Calculated properties

hexagonal La5Pb3S (P63/mcm)
functional: DFT (r2SCAN)
energy above hull (E_hull): 0.0 meV per atom
atomisation energy per atom: 4.67 eV atom⁻¹
electronic density of states at the Fermi level N(EF): 0.49 per eV per atom
bare Sommerfeld coefficient: 10.35 mJ/(mol K²)
density: 7.73 g/cm³
DFT+SOC formation energy: -1.241 eV atom⁻¹

Ti9InAl2 (P4/mmm)
functional: DFT (r2SCAN)
energy above hull (E_hull): 29 meV per atom
atomisation energy per atom: 4.55 eV atom⁻¹
electronic density of states at the Fermi level N(EF): 0.91 per eV per atom
bare Sommerfeld coefficient: 25.7 mJ/(mol K²)
density: 4.85 g/cm³

orthorhombic HoWC2 (Pnma)
functional: DFT (r2SCAN)
remark: 4f levels left out
energy above hull (E_hull): 0.0 meV per atom
electronic density of states at the Fermi level N(EF): 0.28 per eV per atom
bare Sommerfeld coefficient: 2.60 mJ/(mol K²)
density: 12.06 g/cm³
DFT+SOC formation energy: -0.408 eV atom⁻¹

tetragonal CeAuBi2 (P4/nmm)
functional: r2SCAN+rVV10
energy above hull (E_hull): 30 meV per atom
atomisation energy per atom: 3.98 eV atom⁻¹
electronic density of states at the Fermi level N(EF): 0.46 per eV per atom
bare Sommerfeld coefficient: 4.32 mJ/(mol K²)
density: 11.66 g/cm³
DFT+SOC formation energy: -0.644 eV atom⁻¹

YFe4Si (Cmmm)
functional: DFT (r2SCAN)
energy above hull (E_hull): 57 meV per atom
atomisation energy per atom: 4.82 eV atom⁻¹
electronic density of states at the Fermi level N(EF): 0.50 per eV per atom
bare Sommerfeld coefficient: 7.02 mJ/(mol K²)
density: 6.46 g/cm³

monoclinic Ca8Ga2Si (C2/m)
functional: DFT (r2SCAN)
energy above hull (E_hull): 40 meV per atom
atomisation energy per atom: 2.80 eV atom⁻¹
electronic density of states at the Fermi level N(EF): 0.38 per eV per atom
bare Sommerfeld coefficient: 9.9 mJ/(mol K²)
density: 2.43 g/cm³

VMo2CoP4 (P-3m1)
functional: DFT (r2SCAN)
energy above hull (E_hull): 14 meV per atom
atomisation energy per atom: 4.99 eV atom⁻¹
electronic density of states at the Fermi level N(EF): 0.44 per eV per atom
bare Sommerfeld coefficient: 8.32 mJ/(mol K²)
density: 6.51 g/cm³

tetragonal HfPd2Zn (P4/mmm)
functional: DFT (r2SCAN)
energy above hull (E_hull): 68 meV per atom
atomisation energy per atom: 4.64 eV atom⁻¹
electronic density of states at the Fermi level N(EF): 0.55 per eV per atom
bare Sommerfeld coefficient: 5.20 mJ/(mol K²)
density: 11.7 g/cm³
DFT+SOC formation energy: -0.632 eV atom⁻¹

monoclinic MnSi (P21/c)
functional: DFT (r2SCAN)
energy above hull (E_hull): 92 meV per atom
atomisation energy per atom: 4.19 eV atom⁻¹
electronic density of states at the Fermi level N(EF): 0.46 per eV per atom
bare Sommerfeld coefficient: 2.16 mJ/(mol K²)
density: 5.88 g/cm³
expt.: MnSi (P213): Sommerfeld coefficient 36.4 mJ/(mol K²) (heat capacity); MnSi (cubic, P213): density 5.9 g/cm³

Ta2MnFe (P4/mmm)
functional: DFT (r2SCAN)
energy above hull (E_hull): 33 meV per atom
atomisation energy per atom: 6.03 eV atom⁻¹
electronic density of states at the Fermi level N(EF): 0.61 per eV per atom
bare Sommerfeld coefficient: 5.80 mJ/(mol K²)
density: 13.82 g/cm³
DFT+SOC formation energy: -0.093 eV atom⁻¹

Sc5Sb3 (Pnma)
functional: DFT (r2SCAN)
energy above hull (E_hull): 0.0 meV per atom
atomisation energy per atom: 4.45 eV atom⁻¹
electronic density of states at the Fermi level N(EF): 0.61 per eV per atom
bare Sommerfeld coefficient: 11.44 mJ/(mol K²)
density: 5.26 g/cm³
DFT+SOC formation energy: -0.971 eV atom⁻¹
expt.: formation enthalpy -763.2 kJ/mol (powder, 298 K, high-temperature direct synthesis calorimetry)

orthorhombic ZrV4B2 (Cmmm)
functional: DFT (r2SCAN)
energy above hull (E_hull): 90 meV per atom
atomisation energy per atom: 5.73 eV atom⁻¹
electronic density of states at the Fermi level N(EF): 0.51 per eV per atom
bare Sommerfeld coefficient: 8.47 mJ/(mol K²)
density: 6.18 g/cm³